Simulation summary

[r2SCAN] GaLiSiO4 in Fdd2, no. 43: ΔHf = -2.5 eV per atom
[r2SCAN] LaHg2 in P6/mmm, neutral Hg-on-La antisite, 36-atom cell: average DOS within approximately ±0.4 eV of the Fermi level = 0.633 states/eV per atom
[PBEsol on HSE06 bands + spin-orbit coupling] hexagonal GaN: spherically averaged electron mobility μn (300 K) = 1620 cm2/V·s, 300 K electron mobility parallel to the basal plane = 1679 cm2/V·s, c-axis electron mobility μn (300 K) = 1502 cm2/V·s, mean electron mobility in the plane of strain at 300 K = 1590 cm2/V·s, electron mobility μe normal to the strain plane at 300 K = 1679 cm2/V·s, 300 K hole mobility μp, avg. over crystal directions = 59.57 cm2/V·s; vs expt.: electron mobility = 1000 cm²/(V s) (bulk), electron mobility = 1000 cm²/(V s) (wurtzite), hole mobility = 30 cm²/(V s) (wurtzite)
[PBEsol] NaP3 in R-3m, no. 166: Voigt–Reuss–Hill shear modulus = 1.62 GPa, E_Hill = 4.67 GPa, elastic stiffness constant C11 = 16.01 GPa, elastic stiffness constant C12 = 13.46 GPa, elastic stiffness constant C13 = 10.28 GPa
[HSE06@PBE] SrC2N2S2 in C2/c, no. 15: computed minimum direct band gap = 5.000 eV
[r²SCAN+rVV10] Lu2NCl2 in P-3m1, no. 164: density = 7.67 g/cm³, decomposition energy ΔEd (compound minus competing phases) = -29 meV per atom, atomisation energy per atom = 5.61 eV per atom, density of states at the Fermi level = 0.22 per eV per atom
[CHGNet 0.3.0 (machine-learned potential)] AlB2-type MgB2 in P6/mmm, +1.6% uniaxial strain along [0001], other dimensions held: strain energy = 2.286 meV per atom, σ_uniaxial (tensile > 0) = 4.403 GPa
[AM05] Na in Im-3m: cell volume per atom = 37 Å³ per atom; vs expt.: volume = 37.98 Å³/atom (78 K, diffraction)
[r²SCAN+rVV10] tetragonal Pb2CsBr5 in I4/mcm, no. 140: density = 5.87 g/cm³, decomposition energy ΔEd (compound minus competing phases) = -17 meV per atom, atomisation energy per atom = 3.14 eV per atom
[LDA] ScSe in Fm-3m, on the lattice of LaSe: average DOS within approximately ±0.2 eV of the Fermi level = 1.039 states/eV per atom, avg. Fermi velocity vF = 4.200 10⁵ m/s
[HSE06] Pb2SnF6 in Pcc2: computed Eg = 4.4 eV
[MACE-MPA-0+D3(BJ) (machine-learned potential)] Sn2ZrS6 in C2/m, no. 12, ultrathin sheet, 1-layer slab: cleavage energy = 0.4 J m-2
[PBEsol] zinc-blende GaSb, -3.6% equibiaxial strain in (001): polycrystalline transverse sound velocity = 2.326 km/s, ΘD (elastic) = 256.3 K; vs expt.: unstrained GaSb (F-43m): transverse speed of sound = 2.52 km/s, Debye temperature = 265 K (bulk value)
[PBE] HgCdTe2 in P-4m2, no. 115: cell volume per atom = 37 Å³ per atom
[LDA] CH3 bound to the −3%-strained (111) surface of silicon: grafting reaction energy = 0.267 eV per site, depth of the valence band maximum below the vacuum level = 3.53 eV
[r2SCAN] AlTaTi2C2 in P6_3/mmc, no. 194: density = 6.98 g/cm³, decomposition energy ΔEd (compound minus competing phases) = -15 meV per atom, density of states at the Fermi level = 0.38 per eV per atom
[an estimate of Eu²⁺'s light (r²SCAN+U ΔSCF and a learned potential's force constants)] CaSiN2 in I-42d, no. 122: estimated ΔE_Stokes(Eu²⁺) = 0.19 eV, est. emission FWHM (Eu²⁺, 300 K) = 178 meV
[r2SCAN] Mo2CsF7 in P4/mmm, no. 123: density = 4.18 g/cm³, decomposition energy ΔEd (compound minus competing phases) = 14 meV per atom, atomisation energy per atom = 4.52 eV per atom
[r²SCAN with spin-orbit coupling] InAgTe2 in P-4m2, no. 115: fraction of the CBM spin texture along a single axis (r2SCAN) = 50 %, spin splitting at the bottom of the conduction band with the r2SCAN meta-GGA = 3 meV, spin splitting at the top of the valence band with the r2SCAN meta-GGA = 7 meV, CBM k-linear spin-splitting strength (r2SCAN+SOC) = 0.67 eV Å, r²SCAN linear spin-splitting constant α_VBM = 1.01 eV Å
[PBE+D3(BJ)] Ga2SeS in P3m1, no. 156, ultrathin sheet, 2 monolayers: cleavage energy = 0.3 J m-2
[r2SCAN] MoMnN2 in R3m, no. 160: cell volume per atom = 10 Å³ per atom
[PBEsol] BSb in F-43m, no. 216: mean κ_lat (T = 300 K) = 356.3 W m-1 K-1, isotopically pure lattice thermal conductivity κ_pure at 300 K, averaged over x, y and z = 604.5 W m-1 K-1
[r²SCAN+rVV10] PbPtTe in P213: density = 12.05 g/cm³, decomposition energy ΔEd (compound minus competing phases) = -26 meV per atom, atomisation energy per atom = 4.33 eV per atom, density of states at the Fermi level = 0.18 per eV per atom
[HSE06] TlCaBiF6 in P-6: computed Eg = 4.1 eV